{"formula": "cubic BSb", "sg": "F4̄3m, no. 216", "xc": "LDA", "mean linear thermal expansion coefficient at 300 K [10⁻⁶/K]": 4.431, "mean Grüneisen parameter at 300 K": 0.840, "heat capacity at constant pressure at 300 K [J/(mol K)]": 37.14, "entropy at 298.15 K [J/(mol K)]": 41.08}
{"formula": "gamma-CuI", "sg": "F-43m", "xc": "PBEsol", "mean linear thermal expansion coefficient at 300 K [10⁻⁶/K]": 13.90, "mean Grüneisen parameter at 300 K": 1.339, "heat capacity at constant pressure at 300 K [J/(mol K)]": 49.38, "entropy at 298.15 K [J/(mol K)]": 88.90, "experiment": "linear thermal expansion coefficient 19.2 10⁻⁶/K, heat capacity 54.06 J/(mol K) (powder, 298.15 K, low-temperature data of King et al.), standard entropy 96.7 J/(mol K) (298 K)"}
{"formula": "zinc-blende InSb", "sg": "F-43m", "case": "at 2 GPa", "xc": "PET-OMAD-S (machine-learned potential)", "mean linear thermal expansion coefficient at 300 K [10⁻⁶/K]": 9.393, "mean Grüneisen parameter at 300 K": 1.143, "heat capacity at constant pressure at 300 K [J/(mol K)]": 48.60, "entropy at 298.15 K [J/(mol K)]": 86.28, "experiment": "InSb (F-43m) at ambient pressure: linear thermal expansion coefficient 5.04 10⁻⁶/K (300 K, handbook value), Grüneisen parameter 0.5 (298 K), heat capacity 49.6 J/(mol K) (300 K, listed as cv), standard entropy 87.7 J/(mol K) (298 K)"}
{"formula": "rock-salt RbCl", "sg": "Fm-3m", "xc": "PBE", "mean linear thermal expansion coefficient at 300 K [10⁻⁶/K]": 41.41, "mean Grüneisen parameter at 300 K": 1.628, "heat capacity at constant pressure at 300 K [J/(mol K)]": 52.10, "entropy at 298.15 K [J/(mol K)]": 98.32, "experiment": "linear thermal expansion coefficient 36.1 10⁻⁶/K (300 K), Grüneisen parameter 1.48 (NaCl structure, high-temperature limit), heat capacity 52.38 J/(mol K) (298 K), standard entropy 96 J/(mol K) (cubic, 298 K)"}